First-principles data

CaCu4Ge2 [R-3m, #166] | r²SCAN | Ca 3d partial density of states at the Fermi level per eV per Ca atom 0.19 | Cu 3d partial density of states at the Fermi level per eV per Cu atom 0.12 | Ge 4s partial density of states at the Fermi level per eV per Ge atom 0.027 | Ge 4p partial density of states at the Fermi level per eV per Ge atom 0.48
C14H12CuN6NiO2 [C2/c, #15] | r2SCAN+rVV10 | elastic stiffness C46 21.8 GPa
BaMgGa3 [I-4m2, #119] | r²SCAN | V_zz(Ba) 6.22 ×10²¹ V/m² | EFG asymmetry parameter η at the Ba site 0.00 | abs(C_Q) for Ba 35.5 MHz | max. NQR freq. (Ba) 17.7 MHz | V_zz(Mg) -1.39 ×10²¹ V/m² | EFG asymmetry parameter η at the Mg site 0.00
ternesite (Ca5Si2O8(SO4)) | r²SCAN | calculated density 2.99 g/cm3 | ΔE vs. competing phases 2 meV atom⁻¹ | cohesive energy E_c 5.88 eV atom⁻¹ [observed: density 2.95 g/cm³ (silicocarnotite type, single crystal, measured density)]
Ba3Si(BF4)4F6 [P1, #1] | r²SCAN | magnetization M 0.00 μB per atom
corundum-type Mg4Ta2O9 | optB88-vdW (remark: without LO-TO splitting) | highest Γ-point phonon frequency 799 1/cm [observed: highest zone-centre phonon 823 cm⁻¹ (powder, 84 K, Raman scattering)]
CsCoC4O4 [I-4, #82], biaxial ε_∥ = -1.5%, (001) plane | r²SCAN | length of lattice vector a 8.202 Å | cell parameter along the c axis 5.402 Å | calculated density 2.777 g/cm3 | ⟨d_NN⟩ 1.423 Å | shortest bond length from Co to its first coordination sphere 1.739 Å | longest Co–X distance (X = first-shell neighbor) 1.739 Å
Co2FeSi(100) on hexagonal yttrium disilicide (10-10) | r2SCAN+rVV10 | work of separation W_sep 5.40 J/m2 | shortest distance across the interface 2.31 Å | contact potential across the interface -0.29 eV
ZrP2 [P4/nmm, #129] | r²SCAN | Zr 4d partial density of states at the Fermi level per eV per Zr atom 0.25 | P 3p partial density of states at the Fermi level per eV per P atom 0.28
CsRbAuBr [R3m, #160] | r2SCAN+SOC | r²SCAN bandgap including SOC 3.18 eV
V2Cr4Ge3C3 [C2/c, #15] | r²SCAN | largest sphere-integrated spin magnetic moment 1.50 Bohr magnetons | E(best non-AM order) − E(best AM order) -3.7 meV per magnetic atom
BiPoI [P3m1, #156] | r2SCAN+rVV10 | m_e* in the ab plane 0.18 m0 | electron effective mass along the c axis 0.37 m0
Cu2CdSnTe4 [I-42m], interstitial H, in the growth that favours it most | r2SCAN+rVV10 with HSE06 band edges | formation energy for E_F in the middle of the band gap 1.71 eV
bilayer CrOCl | r2SCAN+rVV10 (remark: this method failed a lab check: normal stiffness) | out-of-plane interlayer stiffness 45.0 GPa/nm
LaGaTeSe [Pmc2_1, #26] | DFT-LDA | enthalpy of formation -1.28 eV atom⁻¹
Pr3Ni4Ge4 [Immm, #71] | r²SCAN | enthalpy of formation -0.73 eV atom⁻¹